half-Heusler LiZnAs in F-43m, -2% biaxial strain in the (001) plane | DFT-PBEsol | calculated lowest direct bandgap: 0.750 eV [experiment: unstrained LiZnAs (F-43m): band gap = 1.51 eV]
cubic HfPtSi in F4̄3m | DFT (LDA) | calculated lowest direct bandgap: 2.110 eV
rock-salt CaSe in Fm-3m, -3% biaxial strain in the (001) plane, other dimensions held | DFT-PBEsol | calculated lowest direct bandgap: 2.653 eV [experiment: unstrained CaSe (NaCl structure, Fm-3m): smallest direct gap = 4.9 eV (2 K, at X)]
3C-carborundum, +2% (110) biaxial strain | GW (G0W0 from PBEsol) | calculated lowest direct bandgap: 5.280 eV [experiment: unstrained SiC (cubic, F-43m): smallest direct gap = 6.0 eV (300 K)]
cubic sodium monosulfide, +2% (001) biaxial strain | GW (G0W0 from PBE) | calculated lowest direct bandgap: 4.064 eV
PbSi7C8 in P3m1 | GFN1-xTB (tight binding) | calculated lowest direct bandgap: 2.411 eV
tetragonal BInN₂ in P4̄m2 | GW (G0W0 from PBE) | calculated lowest direct bandgap: 1.634 eV
orthorhombic Al₃GaN₄ in Pmn2₁, (100) facet, film 4.7 angstroms in thickness | DFT-PBEsol | calculated lowest direct bandgap: 1.834 eV [experiment: Al3GaN4 (alloy, P63mc): band gap = 5.2 eV (film, doped, 295 K, photoluminescence)]